First-principles data

With SCAN, we obtain for YB (No. 63) a DOS near E_F (about ±0.2 eV) of 0.629 states/eV per atom and an average band velocity magnitude at E_F of 4.239 10⁵ m/s.

Calculations on BiSn3Nb12 (No. 47) with DFT-r2SCAN yield a resistivity × MFP, worst axis of 15.3 ×10⁻¹⁶ Ω m².

Calculations on V3NaCs2F12 (No. 148) with r2SCAN+U yield an energy above the hull (EAH) of 6 meV/atom and a mass per unit volume of 3.77 g/cm³.

Calculations on Pt3Sc7 (No. 186) with DFT-r2SCAN yield a Fermi-level DOS including spin-orbit effects of 1.19 per eV per atom and an E_coh (SOC) of 5.22 eV/atom.

Calculations on Gd3SbO7 (No. 63) with DFT-r2SCAN yield an rms displacement of Gd along the a axis at 298 K of 0.089 angstrom, a b-axis RMS displacement of Gd at 298 K of 0.067 angstrom, a square root of the c-axis mean-square displacement (MSD) of Gd at 298 K of 0.064 angstrom, an rms displacement of Sb along the a axis at 298 K of 0.054 angstrom, a b-axis RMS displacement of Sb at 298 K of 0.050 angstrom and a square root of the c-axis mean-square displacement (MSD) of Sb at 298 K of 0.048 angstrom.

Calculations on a (001)-oriented surface of In6IrSr (No. 51) (outermost layer a half layer of In, subsurface In) with DFT-r2SCAN yield a mean of the two principal surface stresses (tension positive) of 0.7 N/m.

Calculations on Sn8PdCa4 (No. 25) with DFT-r2SCAN yield a distance between the nearest palladium and tin atoms of 2.60 angstrom, a d_NN(Sn–Sn) of 2.95 angstrom and a distance between the nearest calcium and tin atoms of 3.24 angstrom.

Calculations on Mo_Ti (16-fold site) in eta-carbide-type Ni2Ti4O (1-in-16 replacement) with DFT-PBEsol yield a lattice parameter a of 11.18 angstrom, a mean dopant–neighbour distance over the 2 closest atoms of 2.103 angstrom and a relative variation of the volume per atom of -0.104 %.

With DFT-r2SCAN, we obtain for Ta14Pt (P42/mnm) a PDOS(E_F) of tantalum 5d orbitals per eV per atom of Ta of 0.63 and a PDOS(E_F) of platinum 5d orbitals per eV per atom of Pt of 0.23.

With DFT-r2SCAN, we obtain for Pd10LaSr (No. 47) an interband contribution to ε_2 at 3 eV of 12 and an interband contribution to ε_2 at 5 eV of 5.7.

With r2SCAN+rVV10, we obtain for YLa3S6 (No. 148) a K/μ of 3.40, a longitudinal elastic wave velocity (v_l) of 4.69 km/s, a speed of sound (transverse waves) of 2.15 km/s, a Debye sound velocity v_D of 2.43 km/s, a Debye temperature T_D of 236 K and a minimal lattice thermal conductivity (k_min) of 0.53 W/m·K.

With evGW@r2SCAN, we obtain for B3NP2 (No. 44) ([001] axis strained uniaxially by +3.6%) a calculated E_gap of 1.81 eV.

With PET-MAD-S 1.6 (machine-learned potential), we obtain for FrLuTe2 (P63/mmc) a G_VRH of 16.78 GPa, a VRH-averaged elastic modulus E of 41.80 GPa, an elastic tensor component C11 of 51.16 GPa, an elastic tensor component C12 of 14.08 GPa, an elastic tensor component C13 of 16.32 GPa and an elastic tensor component C33 of 50.83 GPa.

In the lab, C3H9Br2IS (C2/c) shows a = 15.057, b = 9.757, c = 14.982 Å (single crystal, 293 K, single-crystal X-ray diffraction, on the paper's own axes). With DFT-HSE06, we obtain for C3H9Br2IS (No. 15) (pressurized to 2 GPa) a lattice parameter a of 14.42 angstrom, a unit-cell parameter c of 14.09 angstrom, a mass per unit volume of 2.755 g/cm³, a mean nearest-neighbour distance of 1.425 angstrom, a minimum distance from H to its nearest neighbors of 1.084 angstrom and a d_max from H to its first coordination shell of 1.088 angstrom.

Calculations on the a-Tm0.7Si0.3O1.65–gallium nitride interface with DFT-r2SCAN (remark: a learned potential made the glass) yield a density ρ of the insulating film of 6.97 g/cm³ and a high-frequency dielectric constant of the insulator of 3.22.

With r2SCAN+U, we obtain for MoYbRa2O6 (No. 166) an atomic volume of 15.1 A^3/atom.